crystal  space group  functional  result  experiment
Ca2Pd3InGe4  P-4m2  r²SCAN  imaginary part of the interband dielectric function at 3 eV 11; imaginary part of the interband dielectric function at 5 eV 7.0  -
orthorhombic Ba3GeS5  Pnma, orthorhombic  HSE  volume 27.9 A^3/atom  volume = 27.49 Å³/atom (296 K, diffraction)
monoclinic Zr2Te3  C2/m, monoclinic  r²SCAN+rVV10  volume 28.2 A^3/atom  -
tetragonal ZrNi4B4  P42/nmc, tetragonal  r²SCAN  imaginary part of the interband dielectric function at 3 eV 10; imaginary part of the interband dielectric function at 5 eV 9.8  -